Calculated properties

Q: What does r²SCAN give for Cs6Zn2O5 [Cm, monoclinic]?
A: The ρ_calc is 5.00 g/cm3, the decomposition energy ΔEd (compound minus competing phases) is 12 meV per atom and the cohesive energy (E_coh) is 3.00 eV per atom.

Task: estimate the HSE result for LiBH3 [Pa-3].
Answer: calculated smallest valence-to-conduction band separation at the same k-point 7.21 eV

Task: estimate the PBEsol+DMFT at 600 K, paramagnetic result for NiMnF4 [I41md, tetragonal] (double counting: following, kelvin: 600).
Answer: band gap of the paramagnetic state from DMFT 6.5 eV, largest screened local moment along one axis from paramagnetic DMFT 4.9 Bohr magnetons and highest DMFT-calculated instantaneous local moment along the quantization axis 4.92 Bohr magnetons

Q: What does r²SCAN give for orthoferrite SmFeO3 [Pnma, orthorhombic] (remark: 4f moments left out)?
A: The site magnetic moment (max.) is 3.80 Bohr magnetons, the magnetisation μ0M is 0.00 T and the lowest energy among non-FM spin configurations, referenced to FM is -291 meV per magnetic atom.
Measurements on SmFeO3 (Pnma) find a saturation magnetisation of 0.00842 T (orthoferrite, weak net moment of canted antiferromagnet).

Q: What does r²SCAN give for PtNiSi4 [R-3m, rhombohedral] (at the lattice parameters of CoNiSi4)?
A: The mean nearest-neighbour distance is 2.246 Å and the mean distance between the platinum site and the 8 closest atoms is 2.366 Å.

Task: estimate the r2SCAN+rVV10 result for Ba2SrI3Br3 [P-6, hexagonal].
Answer: formation energy from the elements -2.30 eV per atom

Q: What does r²SCAN give for CaScO(BO3) [P21/m, monoclinic]?
A: The ρ_calc is 3.29 g/cm3, the decomposition energy ΔEd (compound minus competing phases) is 9 meV per atom and the cohesive energy (E_coh) is 6.73 eV per atom.

Task: estimate the GGA-PBEsol result for Mg solute in Al under −0.5 GPa at T = 250 °C (remark: positive pressure is hydrostatic tension).
Answer: barrier height of the exchange jump 0.448 eV, solute relaxation volume 4.80 Å³ and attempt frequency 5.43 THz

Task: estimate the AM05 result for Cu3Al [Pm-3n, cubic].
Answer: near-Fermi-level density of states (DOS, window half-width ≈ 0.2 eV) 0.263 states/eV per atom

Q: What does r²SCAN give for Na3Tc2PdAs3 [P21/m, monoclinic]?
A: The formation energy from the elements is -0.44 eV per atom.

Q: What does LDA give for HfCl2 [Fm-3m, cubic]?
A: The formation energy from the elements is -1.22 eV per atom.

Task: estimate the GGA-PBEsol result for hcp Hf [P63/mmc] (at 1.5 GPa).
Answer: volume change -1.264 %

Q: What does r2SCAN+rVV10 give for LiCaScN2 [P3m1]?
A: The ρ_calc is 3.11 g/cm3, the decomposition energy ΔEd (compound minus competing phases) is 32 meV per atom and the cohesive energy (E_coh) is 4.89 eV per atom.

Q: What does GGA-PBEsol give for TaAl2 [I4/mmm, tetragonal]?
A: The cell volume per atom is 16.4 A^3/atom.

Task: estimate the GGA-PBE result for BaLa4Y5 [P-6m2, hexagonal].
Answer: magnetization M 0.00 μB/atom

Task: estimate the DD-r2SCANH with spin-orbit coupling result for beta-K2SO4-type Cs2SeO4 [Pnma].
Answer: calculated bandgap energy 8.54 eV

Task: estimate the PBE+D3(BJ) result for the (111) surface plane of Cu2O [Pn-3m, cubic] (9.8 Å thin film).
Answer: surface IP 4.81 eV
As measured, it has a surface ionisation energy of 5.78 eV ((111) face, 90 K, 6 eV laser photoemission).

Task: estimate the r²SCAN result for YHg3 [P63/mmc, hexagonal].
Answer: cell volume per atom 23.4 A^3/atom
When YHg3 (P63/mmc) is measured, the volume is 22.56 Å³/atom (diffraction).

Task: estimate the r²SCAN result for NaCl-type NaBr (+2% [001] uniaxial strain).
Answer: energy relative to the unstrained structure 1.312 meV per atom and uniaxial normal stress (compression negative) 0.883 GPa

Q: What does r²SCAN give for Sc2Al2SiC3O2 [P3m1]?
A: The calculated bandgap energy is 0.16 eV.

Task: estimate the PBE0 result for TiSiC2 [R3m] (-1% biaxial strain in the (0001) plane).
Answer: calculated direct gap Eg,dir 2.870 eV

Q: What does WC give for neutral F_i in GeSi2 [P-3m1, trigonal] (Si-rich case, periodic cell with 24 atoms) (remark: doubtful: it includes the strain energy of another functional's geometry)?
A: The defect formation energy is -1.67 eV.

Task: estimate the r²SCAN result for Ga4Al6Sn [Immm, orthorhombic].
Answer: ρ_calc 4.73 g/cm3, cohesive energy (E_coh) 3.21 eV per atom and DOS at the Fermi level 0.372 per eV per atom

Task: estimate the r²SCAN result for NaCl-type CeN (remark: the magnetic order is undecided).
Answer: site magnetic moment (max.) 0.60 Bohr magnetons, magnetisation μ0M 0.25 T, Fermi-level spin polarization magnitude 66 % and lowest energy among non-FM spin configurations, referenced to FM 3 meV per magnetic atom